First-principles data

RuCo2Ir2ZnGa2 (P4mm) by HSE → volume 13 Å³ per atom
Os2NBr8 (C2/m) by r2SCAN+rVV10 → volume 29 Å³ per atom
In6Ga4Te25 (I-4) by r2SCAN+rVV10 → volume 33 Å³ per atom
Gd5ScTeO12 (P1) by MACE-MPA-0 (machine-learned potential) → volume 14 Å³ per atom
La2IrPtZn (P4/nmm) by r²SCAN → volume 24 Å³ per atom
rhombohedral CaP₂Sn₂ (R3̄m) by rev-vdW-DF2 → volume 25 Å³ per atom
cubic B₆Co₂₁MnMo (F4̄3m) by r²SCAN → volume 10 Å³ per atom
stannite Ag₂CdGeSe₄ (I4̄2m) by PBE0 → volume 27 Å³ per atom
tetragonal AgCd (P4/mmm) by HSE03+SOC → volume 19 Å³ per atom [lab value: AgCd (Pm-3m): volume = 18.46 Å³/atom (diffraction)]
rhombohedral ordered Cd₀.₄Zn₀.₆S₀.₂Se₀.₈ (R3m) by Stillinger-Weber (force field) → volume 24 Å³ per atom
tetragonal CuFeS₂ (I4̄), uniaxial strain ε = +3% along [001] by SevenNet-0 (machine-learned potential) → volume 18 Å³ per atom [lab value: unstrained CuFeS2 (I-42d): volume = 18.22 Å³/atom (diffraction)]
triclinic F₄ORhV (P1̄) by r2SCAN+U → volume 12 Å³ per atom
tetragonal Hf₄MoNb₄ (I4/mmm), uniaxial strain ε = +1.2% along [100] by r²SCAN → volume 19 Å³ per atom
tetragonal BRh₂RuZr (P4/mmm) by r²SCAN → volume 14 Å³ per atom
hexagonal FeGe₂Ti₆ (P6̄2m) by r²SCAN → volume 16 Å³ per atom
monoclinic S₂Se₄V₂Zr (C2) by r2SCAN+rVV10 → volume 21 Å³ per atom
monoclinic C₆H₆ClN (P2₁/c) by r2SCAN+rVV10 → volume 10 Å³ per atom [lab value: volume = 10.88 Å³/atom (200 K, diffraction)]
Ni2TeO6 (P42/mnm) by r2SCAN+U → volume 10 Å³ per atom
tetragonal AgCuLi₄Sb₂ (P4̄m2) by r2SCAN+rVV10 → volume 17 Å³ per atom
wurtzite GeSi (P63mc) by HSE → volume 21 Å³ per atom
tetragonal AsCeNTc (P4/nmm) by r²SCAN → volume 17 Å³ per atom
tetragonal AlGaS₄Sr (P4/nbm) by r2SCAN+D3(BJ)-ATM+SOC → volume 23 Å³ per atom
trigonal Cd₃Hg₃S₂Se₄ (P3̄m1) by GGA-PBEsol → volume 22 Å³ per atom
ScRh4In3 (R-3m) by r²SCAN → volume 16 Å³ per atom
tetragonal Fr₂O₇RaU₂ (I4/mmm) by r2SCAN+U → volume 20 Å³ per atom
tetragonal BiGa₄Mg₅ (P4/mmm) by r²SCAN → volume 20 Å³ per atom
rhombohedral Ca₂CdMg₃NiS₇ (R3m) by HSE → volume 19 Å³ per atom
monoclinic Br₄C (C2/c) by r2SCAN+D3(BJ) → volume 30 Å³ per atom
monoclinic Dy₂K₃Se₆Tm (C2/m) by r2SCAN+rVV10 → volume 28 Å³ per atom
tetragonal K₂O₄SiSr (I4̄2m) by GGA-PBEsol → volume 17 Å³ per atom
HfFe4Pd (F-43m) by r²SCAN → volume 14 Å³ per atom
tetragonal AmOSbZn (P4/nmm) by r²SCAN → volume 21 Å³ per atom